PtSTe/In2Se3-tet heterobilayer by r2SCAN+rVV10 with HSE06 band edges → electron barrier from the lower sheet into the upper 0.222 eV
wurtzite BeSe by PET-OMat-S (machine-learned potential) → mean lattice thermal conductivity at 300 K 82.66 W/(m K), lattice thermal conductivity across the c axis at 300 K 83.65 W/(m K), lattice thermal conductivity along the c axis at 300 K 80.67 W/(m K), mean lattice thermal conductivity at 300 K with a single isotope of each element 192.5 W/(m K)
trigonal BaMg$_2$Sb$_2$ (10$\bar{1}$1) on trigonal Sm$_2$O$_2$S (01$\bar{1}$1) by r2SCAN+rVV10 → work of separation 0.731 J/m², shortest distance across 1.96 Å, interface dipole 0.282 eV
orthorhombic PbSi$_3$CGe$_3$ [Pmm2] by PBEsol → density of states within about 0.2 eV of the Fermi level 0.026 states/eV per atom
orthorhombic Zn$_2$Eu [Imma] by r2SCAN → field gradient Vzz (Eu) 5.80 ×10²¹ V/m², field gradient's asymmetry (Eu) 0.21, quadrupole coupling size (Eu) 127 MHz, highest NQR line (Eu) 37.6 MHz, field gradient Vzz (Zn) 2.32 ×10²¹ V/m², field gradient's asymmetry (Zn) 0.47
tetragonal Zr$_5$Si$_2$As [I4/mcm] by r2SCAN → electrons per atom (filled shells, Zr 4d) 3.2, band centre from the Fermi level (filled shells, Zr 4d) -1.68 eV, electrons per atom (filled shells, Si 3p) 2.9, band centre from the Fermi level (filled shells, Si 3p) -2.94 eV, electrons per atom (filled shells, As 4s) 1.5, band centre from the Fermi level (filled shells, As 4s) -11.55 eV
orthorhombic FeNaRb$_2$O$_3$ [Cmme] by r2SCAN+U → electron mass (along a) 0.72 m_e, electron mass (along c) 1.1 m_e, electron mass (along b) 2.2 m_e
C16H10F4I2N6O2 [P-1] by r2SCAN+rVV10 → electron density of states mass 4.8 m_e, effective density of conduction states at 300 K 2.6e+20 per cm³, distance to the next conduction band 0.07 eV, hole mass 4.0 m_e, hole density of states mass 4.4 m_e, effective density of valence states at 300 K 2.3e+20 per cm³
hexagonal Al$_9$FeCa [P6$_3$/mmc], 57Fe Mössbauer parameters by r2SCAN → isomer shift against α-iron (Fe) 0.01 mm/s, quadrupole splitting (Fe) -0.21 mm/s, field gradient Vzz (Fe) -1.28 ×10²¹ V/m², field gradient's asymmetry (Fe) 0.00
B2 HoMg (110) on cubic ScNiBi (110) by r2SCAN+rVV10 → shortest distance across 2.64 Å, interface dipole -0.08 eV
orthorhombic In$_2$Cu$_5$Ca [Immm] by r2SCAN → field gradient Vzz (Ca) 2.40 ×10²¹ V/m², field gradient's asymmetry (Ca) 0.25, quadrupole coupling size (Ca) 2.37 MHz, highest NQR line (Ca) 0.504 MHz, field gradient Vzz (In) -13.2 ×10²¹ V/m², field gradient's asymmetry (In) 0.20
tetragonal Fe$_2$La$_2$O$_3$S$_2$ [I4/mmm] by r2SCAN → density of states within about 0.2 eV of the Fermi level 0.252 states/eV per atom, spin polarisation near the Fermi level -99.80 %, largest spin moment on one atom 3.437 μB; vs experiment: ordered moment 3.3 μB (anti-Sr2MnO2Mn2Sb2 type, tetragonal, for Fe, 1.8 K, neutron powder diffraction)
amorphous Ge15P12Se73 by r2SCAN+rVV10 (remark: a learned potential made the glass) → density 4.04 g/cm³
amorphous Ti56Ta25Bi19 oxide by r2SCAN with HSE06's shift (remark: a learned potential made the glass) → calculated Tauc gap 4.029 eV, refractive index at 633 nm 2.301
rhombohedral Al$_2$BaB$_2$O$_7$ [R32], using the BaSb$_2$B$_2$O$_7$ cell parameters by OFR2 → calculated smallest direct gap 2.566 eV; vs experiment: unstrained Al2BaB2O7 (R32): optical gap 6.19 eV
(1 0 0)-oriented cubic InMn$_3$C surface [Pm$\bar{3}$m], Mn$_2$C termination above MnIn by r2SCAN → work function 4.08 eV
Na3NpPu3S8 [R-3m] by r2SCAN+rVV10 → energy above hull 39 meV/atom, cohesive energy 4.82 eV/atom, density 5.77 g/cm³, formation energy with spin-orbit coupling -1.872 eV/atom
tetragonal TaNa$_3$S$_4$ [I$\bar{4}$2m] by PBEsol → calculated widest gap near the Fermi level 2.729 eV, calculated gap between filled and empty levels 2.729 eV
Li2ScSbSe4 [P2/m] by r2SCAN → quadrupole coupling size (Sb) 24.7 MHz, highest NQR line (Sb) 7.41 MHz
triclinic C$_{14}$H$_{12}$N$_2$O$_4$ [P$\bar{1}$], at a pressure of 6 GPa by PET-OMAD-S+D3(BJ) (machine-learned potential) → lowest optical phonon at the zone centre (negative if imaginary) 116.4 cm⁻¹
inverse Heusler CoFe$_2$Si, j: 0.5, double counting: fixed, bands: r2scan, kelvin: 600 by r2SCAN+DMFT at 600 K with J = 0.5 eV and a fixed double counting → magnetic ions' share of the states at the poorer edge of the gap by DMFT, taken as 0 if there is no gap or a wide band sets it 0.00 %
monoclinic Pt$_3$Pd$_4$Cr$_2$ [C2/m] by r2SCAN → largest spin moment within a sphere 3.20 μB
orthorhombic Y$_2$BaS$_4$ [Cmcm], at 300 kelvin by r2SCAN+rVV10 → lattice thermal conductivity (a) 4.5 W/(m K), lattice thermal conductivity (b) 2.8 W/(m K), lattice thermal conductivity (c) 2.8 W/(m K)
Ba8HfTi7O24 [I4mm], holes by HSE06 + SOC → highest power factor over relaxation time (300 K) 13 ×10¹⁰ W/(m K² s), highest power factor over relaxation time (600 K) 25 ×10¹⁰ W/(m K² s), highest power factor over relaxation time (900 K) 34 ×10¹⁰ W/(m K² s)